First-principles data

orthorhombic La2O3 (#62) by PBE0 -> theoretical smallest direct gap 4.812 eV [experiment: La2O3 (C-form, Ia-3): optical gap 5.6 eV (film, onset of strong absorption, UV absorption edge)]
cubic BeTe (#216) by DD-RSH-CAM -> theoretical smallest direct gap 4.656 eV [experiment: smallest direct gap 4.2 eV]
orthorhombic Cu2CdSiS4 (#31) by GW (G0W0@r2SCAN) (remark: doubtful: the differences between the cells may be largely numerical noise or rounding) -> theoretical smallest direct gap 1.918 eV [experiment: band gap 2.45 eV (orthorhombic)]
LaScCu2O2Te2 (P4mm), on the lattice of LuScCu2O2Te2 by MS2 -> theoretical smallest direct gap 1.123 eV
trigonal RaSb2O6 (#162), (0001) in-plane biaxial strain of +1.5% by SCAN0 -> theoretical smallest direct gap 5.367 eV
triclinic MgIn2SeS2Te (#1), using the MgGa2SeS2Te cell parameters by LDA -> theoretical smallest direct gap 1.255 eV
CdZnTe2 (Pmm2) by HSE06 -> theoretical smallest direct gap 1.732 eV
hexagonal YCl3 (#176) by evGW0@r2SCAN -> theoretical smallest direct gap 6.773 eV
orthorhombic Ga4AlP4As (#44), (010) in-plane biaxial strain of +1.6% by DD-r2SCANH -> theoretical smallest direct gap 2.146 eV
rhombohedral InGaO3 (#161), (0001) in-plane biaxial strain of -0.75% by r2SCAN -> theoretical smallest direct gap 2.573 eV [experiment: unstrained InGaO3 (β-Ga2O3 type, C2/m): band gap 3.3 eV (approximate)]
hexagonal KGeP (#186) by r2SCAN -> theoretical smallest direct gap 1.229 eV
triclinic C6H4F8N2O6 (#2), (100) in-plane biaxial strain of -0.8% by HSE06+D3 -> theoretical smallest direct gap 6.367 eV, energy relative to the unstrained cell 0.392 meV/atom, mean in-plane stress, positive in tension -0.222 GPa
monoclinic C6Br4O6Ru2 (#12), pressurized to 2 GPa by DSH -> theoretical smallest direct gap 4.997 eV
cubic PbTi2SiO6 (#225), pressurized to 8 GPa by LDA -> theoretical smallest direct gap 1.617 eV
Al2Te3 (Imm2), on the lattice of Ga2Te3 by HSE06 -> theoretical smallest direct gap 1.749 eV [experiment: unstrained Al2Te3 (hexagonal, P63mc): band gap 2.2 eV]
rhombohedral InGaN2 (#160) by mBJ -> theoretical smallest direct gap 1.250 eV [experiment: In0.5Ga0.5N (alloy, wurtzite, P63mc): band gap 1.75 eV (film, 295 K, optical absorption)]
LaAlTe2 (Pm), -3.6% uniaxial strain along [001] by HSE06 -> theoretical smallest direct gap 0.818 eV, energy relative to the unstrained cell 12.28 meV/atom, uniaxial stress, positive in tension -3.861 GPa
tetragonal AgLu2AsSe2 (#119), using the AgIn2AsSe2 cell parameters by HSE06 -> theoretical smallest direct gap 2.521 eV
Cu2CrSe4 (I-42m), +1% uniaxial strain along [001] by SCAN+rVV10 -> theoretical smallest direct gap 0.460 eV
monoclinic Ag4SiGeS6 (#8) by HSE06 -> theoretical smallest direct gap 1.228 eV
CsYCdCl6 (P312), on the lattice of CsYCdBr6 by HSE06 -> theoretical smallest direct gap 5.213 eV
rhombohedral CB4Cl6O (#160), pressurized to 1 GPa by GW (G0W0@HSE06) -> theoretical smallest direct gap 7.066 eV
cubic Cs2KRhF6 (#225) by HSE06 -> theoretical smallest direct gap 4.431 eV
1T-HfS2 (#164), [11-20] axis strained by -4.5%, remaining dimensions unchanged by GW (G0W0@LDA) -> theoretical smallest direct gap 2.452 eV
Mg2YAsO6 (R3) by HSE06 -> theoretical smallest direct gap 6.029 eV
orthorhombic C4H12Pb (#62) by LDA (remark: doubtful: the pseudopotential, basis or grid may have caused an error) -> theoretical smallest direct gap 4.630 eV
tetragonal K2Na2OSe (#99), (100) in-plane biaxial strain of -1.6% by DD-r2SCANH -> theoretical smallest direct gap 4.220 eV
monoclinic Ba2SrIn2AsP3 (#8) by PBEsol (remark: doubtful: the gap is so narrow that the bands may be crossed or inverted) -> theoretical smallest direct gap 0.136 eV
rhombohedral BaZnGe2O6 (#148) by DSH -> theoretical smallest direct gap 6.847 eV
rhombohedral Cd3Zn5Te8 (#160), pressurized to 6 GPa by PBEsol+D3 -> theoretical smallest direct gap 1.074 eV
rhombohedral HgAl4As4S (#160) by r2SCAN -> theoretical smallest direct gap 1.630 eV
tetragonal Cu2MgSnS4 (#82) by LDA -> theoretical smallest direct gap 0.245 eV [experiment: Cu2MgSnS4 (I-4): band gap 1.55 eV (film, optical absorption)]